Calculated properties

compound, space group, case, theory, remark, result, observed
BeGePAs, Cc, "Sb substituting for P, 1 in 8", DD-RSH-CAM, -, theoretical largest gap near EF 1.295 eV; theoretical E_LUMO − E_HOMO 1.295 eV, -
Ti5Ge3 contact on c-BN(001), -, -, DFT (r2SCAN), -, energy per unit interface area 2.84 J m⁻², -
monoclinic CoHC5O4, C2/m, -, DFT (r2SCAN), -, Curie temperature 15 K; mean-field estimate of the ordering temperature 33 K; Curie-Weiss temperature θCW 33 K; magnon bandwidth 8.7 meV, -
monoclinic K3TeF7, Cm, -, DFT (r2SCAN), -, mean atoms-in-molecules (AIM) charge on K 0.90 e; mean atoms-in-molecules (AIM) charge on Te 2.75 e; mean atoms-in-molecules (AIM) charge on F -0.78 e, -
trigonal In2AlP2As, P3m1, +0.8% (0001) biaxial strain, TASK, -, theoretical minimum vertical band gap 1.731 eV, -
rhombohedral BaPd2PtGa4, R-3m, -, DFT (r2SCAN), -, imaginary dielectric function ε2 (interband only) at 0.5 eV 35; imaginary dielectric function ε2 (interband only) at 0.75 eV 44; imaginary dielectric function ε2 (interband only) at 1 eV 32; imaginary dielectric function ε2 (interband only) at 1.25 eV 23; imaginary dielectric function ε2 (interband only) at 1.5 eV 18; imaginary dielectric function ε2 (interband only) at 2 eV 14, -
tetragonal ordered BeSn0.5Si0.5As2, I-4, Si vacancy (V(Si)), r2SCAN with HSE06 band edges, further charges may be stable, (+/0) donor level above the valence band 0.05 eV; (+/0) donor level below the conduction band 1.26 eV, -
orthorhombic Rb2PbO3, Cmc21, conduction electrons, HSE06+SOC, -, peak relaxation-time-normalized power factor at 300 K 2.9 ×10¹⁰ W/(m K² s); peak relaxation-time-normalized power factor at 600 K 7.8 ×10¹⁰ W/(m K² s); peak relaxation-time-normalized power factor at 900 K 14 ×10¹⁰ W/(m K² s), -
orthorhombic strontium germanate, P212121, -, hybrid DFT (HSE06), -, theoretical minimum vertical gap between the valence and conduction bands 5.42 eV; theoretical Eg (with SOC) 5.42 eV, "SrGeO3 (cubic perovskite, Pm-3m): smallest direct gap 3.5 eV, band gap 2.8 eV"
monoclinic Y2O3, C2/m, "interstitial Y, in the growth that favours it most", r2SCAN with HSE06 band edges, -, formation energy with the Fermi level at midgap -0.53 eV, -
rhombohedral strontium orthoborate, R-3c, free holes, r2SCAN+SOC, -, "S (600 K, doping 1e+18 cm⁻³) 774 μV/K; S (600 K, doping 1e+19 cm⁻³) 576 μV/K; S (600 K, doping 1e+20 cm⁻³) 378 μV/K; S (600 K, doping 1e+21 cm⁻³) 182 μV/K", -
SrPd3Ga2, P6/mmm, -, DFT (r2SCAN), -, real part ε1 of the complex permittivity for 633 nm light -10; imaginary part of the relative permittivity at 633 nm 16, -
tetragonal YPtZnAl2, I4mm, -, DFT-PBEsol, -, B0 106 GPa, -
cubic Mn2ZrAl, Fm-3m, -, DFT (r2SCAN), -, CIELAB lightness L* 74; color coordinate a* 8; CIE b* 8; C*ab 11, -
orthorhombic Ca3ZnO4, Cmmm, -, DFT (r2SCAN), doubtful, hole effective mass (harmonic mean over directions) 1.221 m0, -
Hf6Zr2C, I4/mmm, -, DFT (r2SCAN), -, V/N 21 A^3/atom, -